DFT results

## VAl in Cmmm
DFT (r2SCAN) results
remark: The state that began with all its spins parallel has lost its moments, and lies 58 meV per spin above this order in r2SCAN, which is far less than parallel spins do in the model. So its spins don't follow the model, and none of these values can be relied on
antiferromagnetic transition temperature: 1250 K
magnetic ordering temperature in the mean-field approximation: 1770 K
TCW: -1700 K
magnon bandwidth: 640 meV
maximum magnon velocity: 200 km/s

## CuSeO4 (copper(II) selenate) in P-1
r2SCAN+U results
antiferromagnetic transition temperature: 8.1 K
magnetic ordering temperature in the mean-field approximation: 17 K
TCW: -4.9 K
measured: CuSeO4 (Pnma): Néel temperature 34 K (on a powder)

## CeAuBr6 in C2/m
r2SCAN+rVV10 results
antiferromagnetic transition temperature: 32 K
magnetic ordering temperature in the mean-field approximation: 47 K
TCW: -34 K
magnon bandwidth: 28 meV

## CaRhRuO6 in P-31c
DFT (r2SCAN) results
antiferromagnetic transition temperature: 252 K
magnetic ordering temperature in the mean-field approximation: 465 K
TCW: -431 K
maximum magnon velocity: 23 km/s
minimum spin-wave velocity: 5.3 km/s

## Ba2Mn3O8 in C2/m
r2SCAN+U results
antiferromagnetic transition temperature: 19 K
magnetic ordering temperature in the mean-field approximation: 44 K
TCW: -16 K
magnon bandwidth: 11 meV
maximum magnon velocity: 2.7 km/s

## Sr3V2H2O5 in Immm
DFT (r2SCAN) results
antiferromagnetic transition temperature: 250 K
magnetic ordering temperature in the mean-field approximation: 608 K
TCW: -513 K
magnon bandwidth: 165 meV
maximum magnon velocity: 74 km/s

## Ba2Ni(OH)6 in P21/c
r2SCAN+U results
antiferromagnetic transition temperature: 2.8 K
magnetic ordering temperature in the mean-field approximation: 4.2 K
TCW: -7.6 K
magnon bandwidth: 1.5 meV
maximum magnon velocity: 0.97 km/s
minimum spin-wave velocity: 0.45 km/s

## CaHgF5 in C2/c
DFT (r2SCAN) results
antiferromagnetic transition temperature: 26 K
magnetic ordering temperature in the mean-field approximation: 52 K
TCW: -24 K
magnon bandwidth: 34 meV
maximum magnon velocity: 21 km/s